Simulation summary

Crystal & Symmetry & Case & Functional & Result & expt. \\
\hline
LiZnF$_{3}$ & Pm$\bar{3}$m & - & PBE & effective mass of electrons 0.51 m₀ & - \\
cubic Na$_{3}$SbSe$_{4}$ & - & +0.5% biaxial strain parallel to (001) & rSCAN & V/N 26.3 Å^3/atom & unstrained Na3SbSe4 (I-43m): volume = 26.38 Å³/atom (diffraction) \\